DFT results

We ran r²SCAN+rVV10 on HLuOS [P4/nmm] and found that its crystal density is 6.33 g/cm³, its decomposition energy (negative if stable) is 53 meV/atom and its cohesive energy is 5.39 eV/atom.

When TiSiO4 (titanium orthosilicate) [P3_121] is calculated with HSE, the calculated minimum direct energy gap is 6.17 eV.

When Sr3N2 (strontium nitride) [Immm] is calculated with r²SCAN, the crystal density is 3.96 g/cm³, the cohesive energy is 3.58 eV/atom and the Fermi-level density of states is 0.15 per eV per atom.

We ran GGA-PBEsol on epsilon-dititanium nitride (+0.8% [110] uniaxial strain) and found that its average strain perpendicular to the loading direction is -0.153 %.

We ran AM05 on ordered Ta0.5Nb0.5N [P-6m2] (remark: doubtful) and found that its D(E) averaged from about 0.2 eV below to about 0.2 eV above EF is 0.078 states/eV per atom.

We ran r²SCAN+rVV10 on L12 LaPd3 [Pm-3m] and found that its volume is 18.2 Å³/atom. In experiments on it, the volume is 18.85 Å³/atom (diffraction).

When B6CLi [Amm2] is calculated with G₀W₀@r²SCAN, the smallest vertical quasi-particle gap at the G₀W₀ level with an r²SCAN reference is 2.67 eV and the Eg,dir − Eg (G0W0 on r2SCAN) is 0.25 eV.

We ran GGA-PBE on ordered Sn0.5Ge0.5O2 [Cmmm] and found that its calculated VBM–CBM gap is 0.71 eV.

We ran GGA-PBEsol on PbCrO4 [P21/c] and found that its shortest interatomic distance is 1.642 Å.

We ran r²SCAN on H8MgOs [I-42m] and found that its net magnetization is 0.00 Bohr magnetons per atom.

When AlB4Lu [Pbam] is calculated with r²SCAN, the solar absorptance of a flat surface is 45 %, the plasmonic quality factor −ε1/ε2 at 555 nm is 0.00, the reflectance (555 nm) is 46 %, the ΔR between polarizations at 555 nm is 32 points and the principal plasma energy ratio ħω_p,mid/ħω_p,max is 0.60.

We ran r²SCAN on Co2HIrTa [P4/mmm] and found that its μ0H_a (r2SCAN, self-consistent) is -20.3 T, its self-consistent r2SCAN magnetic hardness parameter is 0.00, its (BH)max upper limit (r2SCAN, self-consistent) is 0 kJ/m³ and its magnetic polarization (J = μ_0M) from r2SCAN is 0.20 T.